| Formula | Symmetry | System | Theory | Remark | Result | lab value |
|---|---|---|---|---|---|---|
| YNi$_{12}$B$_{6}$ | Cmc2$_{1}$ | - | DFT (r2SCAN) | - | Drude plasma energy ħΩ_p 2.45 eV; √⟨v_F²⟩ 2.21 ×10⁵ m/s; ρλ 20.3 ×10⁻¹⁶ Ω m²; lowest Drude plasma frequency 1.49 eV; ħω_p (max) 3.17 eV; ρλ along the most favorable axis 13.7 ×10⁻¹⁶ Ω m² | - |
| C$_{12}$H$_{18}$O$_{4}$ | Cc | - | r²SCAN+rVV10 | - | shear modulus 6.3 GPa; elastic modulus (E) 16.2 GPa; lateral contraction ratio ν 0.28; calculated density 1.36 g/cm³; bulk modulus of elasticity 12.4 GPa; universal anisotropy index (5G_V/G$_{R}$ + K$_{V}$/K$_{R}$ − 6) 0.76 | - |
| TaRu$_{7}$ | P$\bar{6}$m2 | - | DFT (r2SCAN) | - | shear modulus 162 GPa; elastic modulus (E) 415 GPa | - |
| LaMg$_{3}$Cu | P2$_{1}$/m | - | DFT (r2SCAN) | - | ħω_p (intraband, unscreened) 3.15 eV; minimum unscreened plasma energy over polarizations 2.77 eV; lowest plasmon frequency 10.93 eV; −Re(ε)/Im(ε) at a wavelength of 633 nm 0.70; α$_{s}$ (opaque sample) 30 %; fraction of daylight transmitted by a 10-nm-thick film 26 % | - |
| CrPd$_{5}$Cu$_{4}$ | P4/mmm | - | DFT (r2SCAN) | - | largest sphere-integrated spin magnetic moment 3.32 μB | - |
| Ba$_{3}$PtSe$_{2}$ | Immm | - | hybrid DFT (HSE06) | - | high-frequency dielectric constant 5.78; RI 2.40; optical birefringence 0.024; sub-bandgap reflectance 0.170; electronic contribution to the polarizability 30.5 Å³ per formula unit | - |
| Ti$_{3}$In$_{2}$ | - | (10$\bar{1}$1)-oriented film, approx. thickness: 8 Å, orientation: {411} (parent cubic basis) | PBEsol+SOC | - | calculated electronic band gap 0.0 eV | - |
| 4H-SiC | P63mc | As on Si's site next to a vacancy of Si | DFT (r2SCAN) | As_Si–v_Si can rearrange into a lower defect; v_Si(-4) may not be converged; v_Si can rearrange into a lower defect | binding energy (positive = bound) for As$_\text{Si}$[+] + V$_\text{Si}$[4-] → (As$_\text{Si}$-V$_\text{Si}$)[3-] 1.82 eV | - |
| Ba$_{4}$Nb$_{1.5}$Ta$_{0.5}$O$_{9}$ | P6$_{3}$/m | disordered solid solution | hybrid DFT (HSE06) | - | energy gap to the conduction band edge at the Γ point 5.47 eV | - |
| amorphous Hf$_{20.7}$Si$_{12.7}$O$_{66.7}$ | - | - | r²SCAN with HSE06's shift | a learned potential made the glass | calculated optical gap E$_{opt}$ from Tauc extrapolation 5.805 eV; index of refraction (n) for 633 nm light 1.866 | - |
| Bi$_{3}$InSn$_{2}$Se$_{8}$ | C2/m | - | HSE06+SOC | - | conduction-band effective mass 0.16 m_0 | - |
| Rb$_{2}$MnBr$_{2}$Cl$_{2}$ | Immm | - | r²SCAN+U+rVV10 | - | ΔE$_{hull}$ 56 meV per atom; calculated density 3.57 g/cm³ | - |
| ThNiSn | F$\bar{4}$3m | - | hybrid DFT (HSE06) | - | calculated electronic band gap 0.6 eV | - |
| Ba2CuTeO6 | I4/mmm | - | r²SCAN+U | - | enthalpy of formation -2.1 eV atom⁻¹ | - |
| rock salt YbSe | Fm$\bar{3}$m | - | LAK | - | compression modulus 55 GPa | bulk modulus = 61 GPa (298 K) |
| CuFeO2 | Pna21 | - | r²SCAN+U | - | max. atomic moment 3.68 μB; magnetisation μ$_{0M}$ 0.00 T; ferromagnetic stabilization energy relative to the lowest competing magnetic order -228.9 meV per magnetic atom | CuFeO2 (delafossite, rhombohedral, R-3m): saturation moment per atom = 1.25 μB (powder, in a saturating field, 8 K, pulsed-field magnetization); CuFeO2 (R-3m): ordered moment = 4.4 μB (for Fe, by neutron diffraction) |
| Cs4US4 | I-42m | - | r²SCAN+rVV10 shifted to the HSE06 gap | - | refractive index n (λ → ∞) 1.85; high-frequency dielectric constant 3.41; optical constant n at 589 nm 1.89; long-wavelength birefringence 0.014; Δn at 589 nm 0.015; ν$_{d}$ 24 | - |
| CrIr3 | Pm-3m | - | DFT (r2SCAN) | - | magnetisation μ$_{0M}$ 0.28 T; absolute spin polarisation at the Fermi level 46 %; ferromagnetic stabilization energy relative to the lowest competing magnetic order 97 meV per magnetic atom | - |
| Ti$_{6}$Fe$_{5}$Rh | Cmmm | - | r²SCAN+SOC | - | net spin magnetization 0.09 T | - |
| Sc$_{6}$Te$_{3}$SeS$_{2}$ | C2/m | - | hybrid DFT (HSE06) | - | calculated band gap in the presence of spin-orbit coupling 0.00 eV | - |
| FeSi | P2$_{1}$/c | - | DFT (r2SCAN) | - | relative change in magnetic moment per unit volumetric strain, (dM/M)/(dV/V) 2.24; bulk modulus of elasticity 186 GPa | FeSi (B20, P213): bulk modulus = 160 GPa (powder, neutron diffraction) |
| Cs$_{2}$ZnSnTe$_{4}$ | I$\bar{4}$2m | - | DFT (r2SCAN) | - | enthalpy of formation -0.8 eV atom⁻¹ | - |
| BaAu4As2 | C2/m | - | r²SCAN+rVV10 | - | magnitude of e²qQ/h at the As site 132 MHz; frequency of the uppermost As NQR line 66.8 MHz | - |
| MnAl$_{10}$(110) surface | Fd$\bar{3}$m | terminated by 3 Al (out of 5 Al) over MnAl | DFT (r2SCAN) | - | workfunction 4.3 eV | - |
| K$_{3}$BiTa$_{2}$O$_{9}$ | P$\bar{3}$m1 | - | r²SCAN shifted to the HSE06 gap | - | n(E ⊥ c) at 589 nm 2.18; RI at 589 nm (along c) 2.17 | - |
| ordered Hf$_{0.25}$Zr$_{0.75}$CoNiIn | P$\bar{4}$3m | - | PBEsol+SOC | - | magnetization M 0.2 μ_B/atom | - |
| Hf2PdCu3 | P4mm | - | DFT (r2SCAN) | - | atomic volume 15 Å³ per atom | - |
| Pu$_{2}$Ni$_{17}$ | P6$_{3}$/mmc | - | DFT (r2SCAN) | - | Fermi-level DOS projected onto Pu 6d orbitals (per eV per Pu atom) 0.27; Fermi-level DOS projected onto Pu 5f orbitals (per eV per Pu atom) 2.57; Fermi-level DOS projected onto Ni 3d orbitals (per eV per Ni atom) 1.08 | - |
| AcOH | R-3m | (10-10) surface, 6.0 Å film | HISS | - | surface ionization potential 4.6 eV | - |
| GaAs | - | Sn–H complex (Sn$_\text{Ga}$–H$_\text{i}$) | hybrid DFT (HSE06) | - | binding energy (positive = bound) for E$_{F}$ at the VBM -0.36 eV; binding energy (positive = bound) for E$_{F}$ at midgap 0.11 eV; binding energy (positive = bound) for E$_{F}$ at the CBM 0.58 eV; binding energy (positive = bound) for neutral pair from neutral constituents 1.46 eV | - |
| Y$_{3}$Ni$_{4}$B$_{4}$C$_{3}$ | I4/mmm | - | DFT (r2SCAN) | - | relative change in cell parameter a (%) for a relative volume change of 1% 0.33; percent expansion of the c axis for 1% volume expansion 0.35 | - |
| TiMn$_{4}$Ga | C2/m | - | DFT (r2SCAN) | - | relative change in magnetic moment per unit volumetric strain, (dM/M)/(dV/V) 0.79; bulk modulus of elasticity 87.0 GPa | - |